compound, symmetry, system, expt., method, remark, result
GaBr₂, "Pnna, #52", -, GaBr2 (phase not stated): density 3.471 g/cm³, r2SCAN+rVV10, -, calculated density 4.15 g/cc; formation energy ΔE_cp relative to the most competing phases 21 meV/atom; E_coh 2.82 eV per atom
cubic SrF₂, -, under an applied pressure of 15 GPa, SrF2 (Fm-3m) at ambient pressure: volume 15.54 Å³/atom (diffraction), PET-OMAD-S (machine-learned potential), -, volume 13.7 Å³ per atom
C49 ZrSi₂(001), -, 9.2 Å slab, -, DFT-LDA, -, density of states within about 0.2 eV of the Fermi energy 0.383 states/eV per atom
Al₂Cu₂AgNi, "P4mm, #99", "m/n superlattice, m = 1, n = 1", -, AM05, -, calculated energy band gap 0.00 eV
LiTlSe, P4/nmm, -, -, r2SCAN meta-GGA, -, calculated density 6.58 g/cc; formation energy ΔE_cp relative to the most competing phases 33 meV/atom; E_coh 2.97 eV per atom
Mn₂LiF₆, "P4₂nm, #102", -, -, r2SCAN+U, -, calculated density 3.60 g/cc
β1-Ni₃Si, -, uniaxially strained by -0.8% along [111], -, DFT (PBEsol), without LO-TO splitting, maximum zone-center phonon frequency (no LO-TO splitting) 341 cm-1
Na3VO4, Pmn21, -, -, r2SCAN meta-GGA, -, interstitial lithium storage capacity 140 mAh/g; V_avg for Li intercalation 0.45 V; strain ε_max after filling with Li 21.2 %